Computed values

Task: estimate the r²SCAN+U result for monoclinic Mo₃Ba₂O₁₀ (C2/m).
Answer: molar heat capacity at constant volume at 50 K 63 J/(mol K), molar heat capacity at constant volume at 100 K 138 J/(mol K), molar heat capacity at constant volume at 200 K 237 J/(mol K), molar heat capacity at constant volume at 298 K 290 J/(mol K), molar heat capacity at constant volume at 600 K 346 J/(mol K) and molar heat capacity at constant volume at 1000 K 363 J/(mol K)

Q: What does PBEsol+DMFT give for tetragonal PtCo₄Mo₂GeSi₄ (I4mm)?
A: The electronic specific heat coefficient is 41.08 mJ/(mol K²).

Task: estimate the PBEsol+DMFT result for orthorhombic VNbZr₂C₂N₂ (Pmm2) (superlattice with a 1 + 1 repeat).
Answer: electronic specific heat coefficient 5.800 mJ/(mol K²)

Q: What does PBEsol+DMFT give for triclinic V₂Se₃ (P-1) (remark: not the ground state)?
A: The electronic specific heat coefficient is 61.00 mJ/(mol K²).

Task: estimate the PET-OMAD-S (machine-learned potential) result for Fe (Fm-3m) (at 2.5 GPa).
Answer: isotropically averaged linear thermal expansion coefficient (TEC) at room temperature 11.11 ppm/°C, thermodynamic Grüneisen parameter γ_th at room temperature 2.732, molar heat capacity at constant pressure and 300 K 23.21 J/(mol K) and entropy at 298.15 K 24.55 J/(mol K)
Experiment gives Fe (Im-3m) at ambient pressure a linear thermal expansion coefficient of 11.8 10⁻⁶/K (298 K, CRC Handbook value) and a standard entropy of 27.3 J/(mol K) (298.15 K, evaluated compilation). Experiment gives Fe (bcc, Im-3m) at ambient pressure a Grüneisen parameter of 1.6. Experiment gives Fe (phase not stated) at ambient pressure a heat capacity of 25.1 J/(mol K) (298 K, given as Cv).

Q: What does r²SCAN+rVV10 give for Mn2NbSe6 (C2/m)?
A: The vibrational entropy at 50 K is 43.2 J/(mol K), the vibrational entropy at 100 K is 122.4 J/(mol K), the vibrational entropy at 200 K is 247.5 J/(mol K), the vibrational entropy at 298 K is 330.3 J/(mol K), the vibrational entropy at 600 K is 482.4 J/(mol K) and the vibrational entropy at 1000 K is 596.7 J/(mol K).

Q: What does r2SCAN give for monoclinic Rh₂Ru (C2/m)?
A: The energy above the ground-state hull is 25 meV per atom, the cohesion energy is 5.71 eV atom⁻¹, the density of states at the Fermi energy is 1.12 per eV per atom, the unrenormalized Sommerfeld coefficient γ_0 is 7.92 mJ/(mol K²) and the mass per unit volume is 12.44 g cm⁻³.

Task: estimate the r2SCAN result for monoclinic Y₃PrS₆ (P2₁/m).
Answer: molar heat capacity at constant volume at 50 K 55 J/(mol K), molar heat capacity at constant volume at 100 K 139 J/(mol K), molar heat capacity at constant volume at 200 K 210 J/(mol K), molar heat capacity at constant volume at 298 K 230 J/(mol K), molar heat capacity at constant volume at 600 K 244 J/(mol K) and molar heat capacity at constant volume at 1000 K 248 J/(mol K)

Q: What does r²SCAN+rVV10 give for orthorhombic MnSbSe₃ (Pnma)?
A: The energy above the ground-state hull is 9 meV per atom, the cohesion energy is 3.40 eV atom⁻¹, the density of states at the Fermi energy is 0.23 per eV per atom, the unrenormalized Sommerfeld coefficient γ_0 is 2.70 mJ/(mol K²), the mass per unit volume is 5.76 g cm⁻³ and the energy of formation including the spin-orbit interaction is -0.523 eV atom⁻¹.

Task: estimate the r²SCAN+rVV10 result for tetragonal CuAlBr₄ (cuprous aluminum tetrabromide) (P-42c).
Answer: vibrational entropy at 50 K 52.2 J/(mol K), vibrational entropy at 100 K 114.0 J/(mol K), vibrational entropy at 200 K 196.8 J/(mol K), vibrational entropy at 298 K 251.4 J/(mol K), vibrational entropy at 600 K 352.2 J/(mol K) and vibrational entropy at 1000 K 427.8 J/(mol K)

Task: estimate the r2SCAN result for tetragonal Ga₄AgNi₅ (P4/mmm).
Answer: energy above the ground-state hull 82 meV per atom, cohesion energy 4.01 eV atom⁻¹, density of states at the Fermi energy 0.44 per eV per atom, unrenormalized Sommerfeld coefficient γ_0 10.3 mJ/(mol K²) and mass per unit volume 9.19 g cm⁻³

Task: estimate the r2SCAN result for Sc2ZnGa5 (Pbam).
Answer: energy above the ground-state hull 0.0 meV per atom, cohesion energy 3.48 eV atom⁻¹, density of states at the Fermi energy 0.30 per eV per atom, unrenormalized Sommerfeld coefficient γ_0 5.68 mJ/(mol K²) and mass per unit volume 6.30 g cm⁻³

Task: estimate the r2SCAN result for tetragonal Al₄NiSc₅ (P4/mmm).
Answer: energy above the ground-state hull 46 meV per atom, cohesion energy 4.39 eV atom⁻¹, density of states at the Fermi energy 0.41 per eV per atom, unrenormalized Sommerfeld coefficient γ_0 9.7 mJ/(mol K²) and mass per unit volume 3.52 g cm⁻³

Q: What does r²SCAN, quasi-harmonic to first order, at constant pressure, with the electrons' part, if any give for ThC2 (I4/mmm)?
A: The heat capacity at constant pressure at room temperature (r2SCAN) is 58.5 J/(mol K).
In experiments on ThC2 (C2/c), the heat capacity is 13.55 cal/(mol K) (293 K).

Q: What does PBEsol+DMFT give for hexagonal ReMoTe₄ (P-6m2)?
A: The electronic specific heat coefficient is 9.402 mJ/(mol K²).

Task: estimate the r²SCAN, quasi-harmonic to first order, at constant pressure, with the electrons' part, if any result for Y3Ni6Ge2 (Im-3m).
Answer: heat capacity at constant pressure at room temperature (r2SCAN) 271 J/(mol K)